First-principles data

* monoclinic Sr₂SiO₄: rigid-ion Morse (force field) atomic volume 14.6 A^3/atom
* monoclinic Zn₂CdHg₄STe₆ [Cm, No. 8]: r2SCAN meta-GGA atomic volume 31.8 A^3/atom
* tetragonal Pd₃Pt₂Cu [P4/mmm, No. 123]: r2SCAN meta-GGA atomic volume 14.5 A^3/atom
* SbBO3 [Pc]: HSE06 hybrid DFT atomic volume 17.0 A^3/atom
* triclinic CsMn₂PdBr₈ [P1̄, No. 2]: r2SCAN+U+rVV10 atomic volume 29.9 A^3/atom
* trigonal CsLa(SO₄)₂ [P3̄, No. 147]: r2SCAN meta-GGA atomic volume 18.9 A^3/atom [experimental value: CsLa(SO4)2 (P21/c): volume 15.53 Å³/atom (diffraction)]
* rhombohedral ZnTiO₃ [R32, No. 155]: rigid-ion Morse (force field) atomic volume 10.3 A^3/atom
* monoclinic Ga₂TeS₄ [C2/m, No. 12]: r2SCAN+D3(BJ) atomic volume 23.3 A^3/atom
* orthorhombic ordered Cs₂MgSn₀.₅Si₀.₅ [Amm2, No. 38]: PBE0-1/3 atomic volume 45.1 A^3/atom
* orthorhombic BaIrTe₃ [Cmcm, No. 63]: r2SCAN meta-GGA atomic volume 29.6 A^3/atom
* tetragonal BeNiHfS₄ [P4₁22, No. 91]: r2SCAN+rVV10 atomic volume 17.3 A^3/atom
* cubic La₇Zn [Fm3̄m, No. 225]: r2SCAN meta-GGA atomic volume 33.0 A^3/atom